Compound	Symmetry	Functional	Result	expt.
orthorhombic CaAg10Al2	#69	r2SCAN	modulus of rigidity 27.5 GPa; tensile modulus 74.8 GPa; ν 0.36; crystal density 8.15 g/cc; bulk modulus (K) 89.5 GPa; AU 0.64	-
tetragonal ordered Ba2.5Ca0.5Mg2	#123	r2SCAN	modulus of rigidity 10.2 GPa; tensile modulus 25.1 GPa; ν 0.22; crystal density 3.07 g/cc; bulk modulus (K) 15.1 GPa; AU 1.5	-
hafnon (HfSiO4)	-	r2SCAN	modulus of rigidity 114 GPa; tensile modulus 296 GPa	Young's modulus 297 GPa (powder, nanoindentation)
tetragonal HfTaSi	#139	r2SCAN	modulus of rigidity 75 GPa; tensile modulus 196 GPa	-
orthorhombic CsGdCdSe3	#63	r2SCAN+rVV10	modulus of rigidity 17.5 GPa; tensile modulus 43.1 GPa; ν 0.23; crystal density 5.63 g/cc; bulk modulus (K) 25.1 GPa; AU 0.96	density 5.621 g/cm³ (orthorhombic, 153 K, calculated from X-ray cell)
monoclinic CeMoO4Br	#7	r2SCAN+U	modulus of rigidity 31.7 GPa; tensile modulus 82.8 GPa; ν 0.31; crystal density 5.47 g/cc; bulk modulus (K) 70.7 GPa; AU 1.0	-
tetragonal PtGa5	#140	r2SCAN	modulus of rigidity 54.2 GPa; tensile modulus 137 GPa; ν 0.27; crystal density 8.78 g/cc; bulk modulus (K) 96.3 GPa; AU 0.42	-
orthorhombic LiWSbO6	#60	r2SCAN	modulus of rigidity 59.7 GPa; tensile modulus 147 GPa; ν 0.23; crystal density 6.64 g/cc; bulk modulus (K) 89.2 GPa; AU 0.43	-
monoclinic K2Si2O5	#9	r2SCAN	modulus of rigidity 30.5 GPa; tensile modulus 73.4 GPa; ν 0.20; crystal density 2.58 g/cc; bulk modulus (K) 38.2 GPa; AU 0.59	K2Si2O5 (amorphous): shear modulus 18 GPa, Young's modulus 48.9 GPa, density 2.468 g/cm³
tetragonal Na2BaO	#139	r2SCAN	modulus of rigidity 12 GPa; tensile modulus 30 GPa	-
monoclinic Cu(IO3)2·2H2O	#14	r2SCAN+rVV10	modulus of rigidity 23.0 GPa; tensile modulus 56.8 GPa; ν 0.23; crystal density 4.42 g/cc; bulk modulus (K) 33.1 GPa; AU 1.5	-
12R-Rb2LiFeF6	#166	r2SCAN+U	modulus of rigidity 25.1 GPa; tensile modulus 63.6 GPa; ν 0.27; crystal density 4.05 g/cc; bulk modulus (K) 45.7 GPa; AU 0.25	-
orthorhombic Ba2As2S5	#29	r2SCAN+rVV10	modulus of rigidity 17 GPa; tensile modulus 44 GPa	-
triclinic Rb4HfO4	#2	r2SCAN	modulus of rigidity 13.0 GPa; tensile modulus 34.6 GPa; ν 0.33; crystal density 4.73 g/cc; bulk modulus (K) 33.3 GPa; AU 0.76	-
rhombohedral V2CSb	#166	r2SCAN	modulus of rigidity 80.9 GPa; tensile modulus 205 GPa; ν 0.27; crystal density 7.10 g/cc; bulk modulus (K) 148 GPa; AU 0.09	-
rhombohedral Sc2Rh3In2	#166	r2SCAN	modulus of rigidity 43.1 GPa; tensile modulus 116 GPa; ν 0.35; crystal density 8.17 g/cc; bulk modulus (K) 127 GPa; AU 0.49	-